Calculated properties

r2SCAN gives tetragonal SrPd9Al2 (I4_1/amd) a mean Bader charge (Sr) of 1.45 e, a mean Bader charge (Pd) of -0.59 e and a mean Bader charge (Al) of 1.93 e. HSE06 gives the N_O–H_i center in sinoite (Si2N2O) a binding energy (positive if they attract) (N_O(0) + H_i(+1) → N_O–H_i(+1)) of 0.79 eV, a binding energy (positive if they attract) (N_O(-1) + H_i(+1) → N_O–H_i(0)) of 2.89 eV and a binding energy (positive if they attract) (N_O(-1) + H_i(-1) → N_O–H_i(-2)) of -0.52 eV. r²SCAN shifted to the HSE06 gap+SOC predicts that monoclinic Pb4Te3I2 (C2/m) has a computed onset above band gap of 0.14 eV, an onset of direct absorption at 10 per μm of 1.43 eV, a direct absorption at 589 nm of 50 per μm and an efficiency of an ideal solar cell 0.5 μm thick by direct absorption of 20.0 %. r²SCAN+rVV10 gives RuAl(110) on La2SiO5(100) (X1 oxyorthosilicate structure) (remark: this method failed its lab check) a work of separation of 1.08 J/m², a work of adhesion (at most twice the metal's surface energy) of 1.08 J/m² and a contact angle of 127 degrees. r2SCAN predicts that tetragonal Rh2InAl (P4/mmm) has a volume of 14.8 Å³ per atom. rVV10 predicts that monoclinic NbZnI4 (C2/m) (using the NbCdI4 cell parameters) has a lowest optical phonon at the zone centre (negative if imaginary) of 44.94 cm⁻¹. r2SCAN predicts that spinel CdCr2S4 (Fd-3m) (300 K) has a lattice thermal conductivity of 13 W/(m K), an isotopically pure lattice thermal conductivity of 13 W/(m K), a lattice thermal conductivity in 100 nm grains of 6.3 W/(m K), a lattice thermal diffusivity of 6.9 mm²/s, an isochoric heat capacity of 1.89 MJ/(m³ K) and a heat capacity weighted anharmonic linewidth percent of frequency of 0.59. r²SCAN+rVV10 gives monoclinic AgGeTe3 (Cc) a computed least direct gap with spin-orbit coupling of 0.81 eV. r²SCAN+SOC predicts that electrons in trigonal BaAl2Ti2O8 (P-3) (remark: The electrons are so heavy that they may hop rather than move in bands, which the calculation assumes) has a Seebeck coefficient at 900 K (doping 1e+18 per cm³) of -883 μV/K, a Seebeck coefficient at 900 K (doping 1e+19 per cm³) of -684 μV/K, a Seebeck coefficient at 900 K (doping 1e+20 per cm³) of -486 μV/K and a Seebeck coefficient at 900 K (doping 1e+21 per cm³) of -286 μV/K. HSE06 predicts that the C_O defect (6-fold site) in trigonal Ba3SrTa2O9 (P-3m1) (dopant: C, 3.7%) has a lattice constant a of 5.973 Å, a lattice constant c of 7.586 Å, a mean distance from the doped site to its 2 nearest neighbours of 2.296 Å and a change in volume per atom of 0.873 %. r2SCAN predicts that PdGeF6 (R-3) has a field gradient Vzz (Ge) of -0.35 ×10²¹ V/m², a field gradient's asymmetry (Ge) of 0.00, a quadrupole coupling size (Ge) of 1.67 MHz, a highest NQR line (Ge) of 0.278 MHz, a field gradient Vzz (F) of 15.9 ×10²¹ V/m² and a field gradient's asymmetry (F) of 0.32. PBEsol predicts that orthorhombic Ti3NbN5 (Cmcm) has a shear modulus of 172 GPa and a Young's modulus of 424 GPa. r2SCAN gives orthorhombic BaCa14Y (Amm2) a volume of 43.5 Å³ per atom. r²SCAN+rVV10 predicts that amorphous 37B2O3·63SiO2 (remark: a learned potential made the glass) has a harmonic heat capacity (100 K) of 0.306 J/(g K), a harmonic heat capacity (150 K) of 0.454 J/(g K), a harmonic heat capacity (200 K) of 0.584 J/(g K), a harmonic heat capacity (250 K) of 0.699 J/(g K), a harmonic heat capacity (300 K) of 0.800 J/(g K) and a harmonic heat capacity (400 K) of 0.962 J/(g K). r2SCAN predicts that Na/3C-SiC(001) has an interface energy of 1.77 J/m². r2SCAN predicts that tetragonal CaMgAgSn2 (I-4m2) has a field gradient Vzz (Ca) of 0.73 ×10²¹ V/m², a field gradient's asymmetry (Ca) of 0.00, a quadrupole coupling size (Ca) of 0.719 MHz, a highest NQR line (Ca) of 0.154 MHz, a field gradient Vzz (Mg) of -0.75 ×10²¹ V/m² and a field gradient's asymmetry (Mg) of 0.00. r2SCAN gives orthorhombic LaCo2Zn5 (Immm) a reflectance (450 nm) of 59 %, a reflectance (550 nm) of 67 %, a reflectance (633 nm) of 65 % and a reflectance (650 nm) of 66 %. r²SCAN+rVV10 gives pyrochlore-type La2Zr2O7(110)/orthorhombic Sb2S3(100) a work of separation of 0.61 J/m², a shortest distance across of 2.10 Å and an interface dipole of -0.93 eV. vdW-DF3-opt2 predicts that orthorhombic LaAl (Cmcm) has a lattice constant a of 9.411 Å, a lattice constant b of 7.716 Å and a lattice constant c of 5.707 Å. r2SCAN gives Ti4Mo2Al3 (C2/m) a colour CIELAB (L*) of 79, a colour CIELAB (a*) of 2, a colour CIELAB (b*) of 3 and a colour CIELAB (C*) of 4. r²SCAN+SOC gives cubic MgTi3C (Pm-3m) a density of states within about 0.4 eV of the Fermi level of 0.580 states/eV per atom. HSE06 gives Sr2CuZnN (P4/mmm) a lowest optical phonon at the zone centre (negative if imaginary) of 65.69 cm⁻¹. r²SCAN+SOC gives cubic HgCd7Te8 (F-43m) a valence spin splitting of 0.00 meV and a conduction spin splitting of 0.00 meV. r²SCAN+rVV10 with HSE06 band edges predicts that F on Se's site in CsTbZnSe3 (Cmcm) (site 8f at 0 0.38 0.56) has an emission width at 300 K (hole capture at charge -1) of 0.50 eV. r²SCAN+U shifted to the HSE06 gap predicts that orthorhombic Ni2PdO4 (Cmmm) has a refractive index at 589 nm (along a) of 2.42, a refractive index at 589 nm (along b) of 2.51 and a refractive index at 589 nm (along c) of 2.68. r²SCAN with hybrid band edges predicts that InGaAs2 covered by a-B2O3 (remark: a learned potential made the glass; this method failed its lab check) has an electron barrier of 5.059 eV and a hole barrier of 4.804 eV. r²SCAN+rVV10 predicts that triclinic C10H12MnO4P (P-1) has a mean Bader basin volume (Mn) of 8.6 Å³, a mean Bader basin volume (H) of 6.8 Å³, a mean Bader basin volume (C) of 8.9 Å³, a mean Bader basin volume (P) of 13.7 Å³ and a mean Bader basin volume (O) of 19.2 Å³. r2SCAN gives monoclinic CaMgSi2O6 (C2/c) a field gradient Vzz (Ca) of 2.96 ×10²¹ V/m², a field gradient's asymmetry (Ca) of 0.26, a quadrupole coupling size (Ca) of 2.92 MHz, a highest NQR line (Ca) of 0.621 MHz, a field gradient Vzz (Mg) of -3.72 ×10²¹ V/m² and a field gradient's asymmetry (Mg) of 0.16. Measurements on it find a field gradient asymmetry of 0.75 (for Mg, by magic-angle-spinning NMR, on a powder). r2SCAN gives the N_S–Ta_Mo center in 2H-MoS2 (P6_3/mmc) a binding energy (positive if they attract) (N_S(0) + Ta_Mo(-1) → N_S–Ta_Mo(-1)) of 0.04 eV and a binding energy (positive if they attract) (N_S(-1) + Ta_Mo(-1) → N_S–Ta_Mo(-2)) of -0.43 eV. MACE-MPA-0 (machine-learned potential) gives the (110) surface of monoclinic Pt2Ni8Ga (C2/m) (10.4 Å thin film) a surface energy of 2.34 J/m². r2SCAN predicts that tetragonal RePN4 (I-4) has a volume of 19.0 Å³ per atom. r²SCAN+rVV10 predicts that orthorhombic Te2SO7 (Pmn2_1) (300 K) has a cubic forces at classical thermal displacements percent of harmonic of 13, a four phonon percent of heat carrying phonons scattering of 15 and a tunnelling percent of conductivity of 15.